Calculated properties

crystal  symmetry  system  method  remark  result  lab value
Sr2GaSnAs  P21/m  -  r2SCAN+rVV10  -  compression modulus 35 GPa  -
211 MAX phase AlCNb2  -  neutral carbon vacancy, C-rich  DFT (r2SCAN)  -  unrelaxed formation energy E_f 2.57 eV; change in net magnetisation 0.0 μB  -
C2I3N2Rb  Pmmn, #59  -  r2SCAN+rVV10  -  second-order elastic constant C44 7.6 GPa; second-order elastic constant C55 1.6 GPa; second-order elastic constant C66 3.1 GPa  -
RhSbO4  P21/c  -  DFT (r2SCAN)  -  hole effective mass along the c axis 2.0 mₑ; hole eff. mass (b direction) 2.5 mₑ; hole effective mass perpendicular to the bc plane 34 mₑ  -
Ba2O3Pt  Immm, #71  (110) surface, outermost layer Ba2PtO2, subsurface O, from the bulk band edges  hybrid DFT (HSE06)  -  surface electron affinity 1.87 eV  -
Bi2OSc4  I4/mmm, #139  -  DFT (PBEsol)  -  cell volume per atom 20.2 Å3/atom  -
Al4ScY3  Im-3m, #229  -  TPSS  -  theoretical band-gap energy 0.00 eV  -
Bi3CuZr5  P63/mcm, #193  -  DFT (r2SCAN)  -  rms thermal displacement of Zr atoms parallel to c at 298 K 0.075 Å; u_rms,⊥c(Zr, 298 K) 0.076 Å; rms thermal displacement of Cu atoms parallel to c at 298 K 0.109 Å; u_rms,⊥c(Cu, 298 K) 0.085 Å; rms thermal displacement of Bi atoms parallel to c at 298 K 0.077 Å; u_rms,⊥c(Bi, 298 K) 0.072 Å  -
BaF12K2Zn3  R-3m, #166  -  DFT (r2SCAN)  -  total magnetic moment per atom 0.11 Bohr magnetons per atom  -
Mn2SnZr2  Cmmm, #65  -  DFT (r2SCAN)  With all its spins parallel, the crystal lies 32 meV per spin above this order in r2SCAN, which is far more than in the model. So its spins don't follow the model, and none of these values can be relied on  avg. spin mag. moment per Mn (own + induced) 3.3 μB  -
MoCr4In  F-43m  -  DFT (PBEsol)  -  density of states N(E) averaged over approximately E_F ± 0.2 eV 0.713 states/eV per atom; G_H 99.57 GPa; Hill Young's modulus E_H 261.5 GPa; elastic stiffness c11 354.5 GPa; elastic stiffness c12 172.6 GPa; elastic stiffness c44 105.8 GPa  -
C12H15NO6  P21, #4  -  r2SCAN+rVV10  -  N 2p orbital occupancy per atom 3.7; VBM-referenced center of mass of the occupied N 2p partial DOS -5.04 eV  -
K2SbTl  Fm-3m, #225  -  r2SCAN+rVV10  -  crystallographic density D_x 4.91 g/cm^3; energy relative to competing phases 120 meV atom⁻¹; atomisation energy per atom 2.10 eV per atom  -
ordered Sc2Se2.5S0.5  C2/m, #12  electrons as charge carriers  HSE06 + spin-orbit coupling  -  absolute Seebeck coefficient S(T = 900 K) at doping level N = 1e+18 cm⁻³ -112 μV K⁻¹; absolute Seebeck coefficient S(T = 900 K) at doping level N = 1e+19 cm⁻³ -221 μV K⁻¹; absolute Seebeck coefficient S(T = 900 K) at doping level N = 1e+20 cm⁻³ -180 μV K⁻¹  -
CoMn2N4Ru  P1, #1  -  DFT (r2SCAN)  -  E_f -0.14 eV per atom  -
InGa2N3  Cmc21  Ga vacancy, in equilibrium with the phases into which the crystal would decompose  r2SCAN with HSE06 band edges  further charges may be stable  formation energy E_f of the defect with charge -3 for a Fermi level at the top of the valence band 11.80 eV  -
AuGe13PSi17  P1, #1  -  hybrid DFT (HSE06)  -  theoretical E_g^SOC 0.00 eV  -
MnTe2Zn  R3m, #160  -  hybrid DFT (HSE06)  -  theoretical band-gap energy 2.32 eV  MnTe2Zn (alloy, F-43m): optical gap = 2.0 eV (UV-vis-NIR absorption edge)
RhNiCu  P4mm  -  HISS  doubtful  cell volume per atom 12.8 Å3/atom  -
H6K2MgRu  P-3m1, #164  -  DFT (r2SCAN)  -  F_vib(50 K) 125 meV atom⁻¹; F_vib(100 K) 123 meV atom⁻¹; F_vib(200 K) 114 meV atom⁻¹; F_vib(298 K) 99 meV atom⁻¹; F_vib(600 K) 27 meV atom⁻¹; F_vib(1000 K) -113 meV atom⁻¹  -
C4H10CoKN2O7  P2/c, #13  -  r2SCAN+U+rVV10 shifted to the HSE06 gap  -  refractive index at 8° from [001] at a wavelength of 589 nm 1.58; n_b(589 nm) 1.62; n(589 nm) nearly ⊥ bc 1.70  -
Cu3Ge (100)/LaVO4 (011)  -  -  r2SCAN+rVV10 with HSE06 band edges  this method failed a lab check: a barrier's change between two metals on one substrate  Schottky barrier height for electrons 1.00 eV; Schottky barrier height for holes 4.12 eV  -
Sr2Au4ZnAl3  C222  Pt substituting for Au (site 1 of 3), 1 in 12  DFT (r2SCAN)  -  substitution energy E_sub -0.87 eV  -
Ag2GaY3  P-3m1, #164  -  DFT (r2SCAN)  -  Y 4d contribution to N(E_F) in states per eV per Y atom 0.97; Ag 4d contribution to N(E_F) in states per eV per Ag atom 0.060; Ga 4s contribution to N(E_F) in states per eV per Ga atom 0.027; Ga 4p contribution to N(E_F) in states per eV per Ga atom 0.34  -
BaN7Si4Yb  P63mc, #186  at 300 K  DFT (r2SCAN)  -  frequency at which the normalised accumulated lattice thermal conductivity reaches 50% 67 cm-1; frequency at which the normalised accumulated lattice thermal conductivity reaches 90% 211 cm-1  -
AsLaS  Pnma, #62  -  HISS  -  theoretical HOMO-LUMO energy gap ΔE_HL 0.071 eV  -
BCaCuN  P4/nmm, #129  -  DFT (r2SCAN)  -  average volume of calcium atoms by Bader partitioning 11.8 Å^3; average volume of copper atoms by Bader partitioning 13.1 Å^3; average volume of boron atoms by Bader partitioning 7.4 Å^3; average volume of nitrogen atoms by Bader partitioning 16.5 Å^3  -
AgPb2Cl6  P42/mnm  -  r2SCAN+rVV10  -  density of states at the Fermi level with spin-orbit coupling 0.61 per eV per atom  -
ordered GaTe0.5Se0.5  P-6m2, #187  P-6m2 order with 33% unlike pairs  HSE06+D3  -  unit cell dimension a 3.925 Å; c 16.75 Å; crystallographic density D_x 5.141 g/cm^3; ⟨d_NN⟩ 2.507 Å  -
LuCoH6  R-3m  +2.25% biaxial strain in the (0001) plane  DFT (r2SCAN)  -  minimum optical phonon frequency ω_min at the Γ point (imaginary modes negative) 46.52 cm-1; mean clamped-ion dielectric constant 7.221; directionally averaged long-wavelength refractive index 2.687; n_e − n_o 0.133  -
Ag2AsBa2P  P-6m2, #187  at 300 K  r2SCAN+rVV10  -  size of cubic forces relative to harmonic forces in per cent for classical thermal motion 21; four-phonon percentage of the total scattering rate of heat-carrying phonons 11; 100 × κ_C/(κ_P + κ_C) 3  -
AsCoZr  Pnma, #62  -  DFT (r2SCAN)  the magnetic order is undecided  total magnetic moment per atom 0.00 Bohr magnetons per atom  -